Computed values

rhombohedral sodium azide, (01-12)-oriented surface
functional: r2SCAN meta-GGA
surface ionization energy: 5.6 eV

Bi2Hg3S2Cl8 (space group C2/m)
functional: r²SCAN+rVV10
rms displacement at 298 K (Bi, a): 0.118 Å
rms displacement at 298 K (Bi, b): 0.125 Å
rms displacement at 298 K (Bi, c): 0.130 Å
rms displacement at 298 K (Hg, a): 0.141 Å
rms displacement at 298 K (Hg, b): 0.135 Å
rms displacement at 298 K (Hg, c): 0.173 Å

Cs2MnP2O7 (space group Pnma)
functional: r²SCAN+U
mean on site force constant (Cs): 34 N/m
mean on site force constant (Mn): 154 N/m
mean on site force constant (P): 1014 N/m
mean on site force constant (O): 340 N/m

Zr4NbN2 (space group I4/mmm), spin-orbit: if heavy
functional: r²SCAN with the coupling to phonons
Sommerfeld coefficient γ in r2SCAN, with any correction for spin-orbit coupling: 28.80 mJ/(mol K²)

Ag2ZnRuO4 (space group Pmma)
functional: r2SCAN meta-GGA
magnetic moment: 0.0 μB per atom

TiCo6Ge6 (space group P6/mmm)
functional: r2SCAN meta-GGA
remark: the magnetic order is undecided
magnetic moment: 0.0 μB per atom

molybdenum disulfide (space group P63/mmc)
functional: r²SCAN+SOC
undoped conductivity over relaxation time (900 K): 0.0034 ×10¹⁸ per Ω m s

Ca2PN3 (space group Cmce), holes
functional: r²SCAN+SOC
Seebeck coefficient at 300 K (doping 1e+18 per cm³): 591 μV/K
Seebeck coefficient at 300 K (doping 1e+19 per cm³): 393 μV/K
Seebeck coefficient at 300 K (doping 1e+20 per cm³): 199 μV/K
Seebeck coefficient at 300 K (doping 1e+21 per cm³): 50 μV/K

Si (space group C2/m), -1% uniaxial strain along [100]
functional: DFT (PBEsol)
volume: 21 Å³ per atom
measured: unstrained Si (Fd-3m): volume = 20.02 Å³/atom (300 K, diffraction)

HfNi7As2 (space group I4/mmm)
functional: r2SCAN meta-GGA
volume: 13 Å³ per atom

HgZnTe2 (space group Cm)
functional: r²SCAN+rVV10 and r²SCAN
remark: signs depend on the cell's orientation
piezoelectric stress coefficient (e11): 0.07 C/m²
piezoelectric stress coefficient (e12): -0.05 C/m²
piezoelectric stress coefficient (e13): -0.03 C/m²
piezoelectric stress coefficient (e15): 0.04 C/m²
piezoelectric stress coefficient (e24): -0.03 C/m²
piezoelectric stress coefficient (e26): -0.02 C/m²

Ag8Te3Se (space group P1)
functional: r2SCAN meta-GGA
field gradient Vzz (Se): 5.45 ×10²¹ V/m²
field gradient's asymmetry (Se): 0.81

Ca4Pd4MgZn (space group C2/m)
functional: DFT (PBEsol)
lowest optical phonon at the zone centre (negative if imaginary): 73.75 cm⁻¹

CaMgCoF6 (space group P-31c)
functional: r²SCAN+U
rms displacement at 298 K (F, c): 0.116 Å
rms displacement at 298 K (F, perpendicular to c): 0.105 Å

Ti9Se2(010)/platinum ditelluride (0001) junction
functional: r²SCAN+rVV10
work of separation: 1.23 J/m²
shortest distance across: 2.69 Å
contact potential: -0.41 eV

Dy2IrGa3 (space group P63/mmc)
functional: r2SCAN meta-GGA
shear modulus: 75 GPa
Young's modulus: 186 GPa

NbSbF10 (space group P-1)
functional: r²SCAN+rVV10
formation energy: -2.9 eV per atom

Sc2CrAlC (space group P4/mmm)
functional: r2SCAN meta-GGA
reflectance (450 nm): 44 %
reflectance (550 nm): 43 %
reflectance (633 nm): 50 %
reflectance (650 nm): 51 %

Ru2PtCuAl2 (space group Cmmm), (010)-oriented surface, 12.6 Å thick film
functional: PBEsol+DMFT
largest lasting moment of a d shell in the paramagnet: 0.332 μB
largest instantaneous moment of a d shell: 1.522 μB
mass enhancement of the quasiparticles: 1.285

ytterbium selenite fluoride (space group P21/c)
functional: r2SCAN meta-GGA
magnetic moment: 0.2 μB per atom

Na2S·5H2O (space group Cmcm)
functional: r²SCAN+rVV10
volume: 9 Å³ per atom
measured: volume = 9.79 Å³/atom (diffraction)

44.3La2O3–29.6Al2O3–26.1ZrO2 glass (mol%)
functional: r²SCAN+rVV10
remark: a learned potential made the glass
harmonic heat capacity (500 K): 0.484 J/(g K)
harmonic heat capacity (600 K): 0.500 J/(g K)

Cd(0001) on Si3N4(0001) (β-silicon nitride structure)
functional: r²SCAN+rVV10 with HSE06 band edges
electron barrier: 4.24 eV

Hf7TiO16 (space group P1)
functional: r2SCAN meta-GGA
static dielectric constant: 26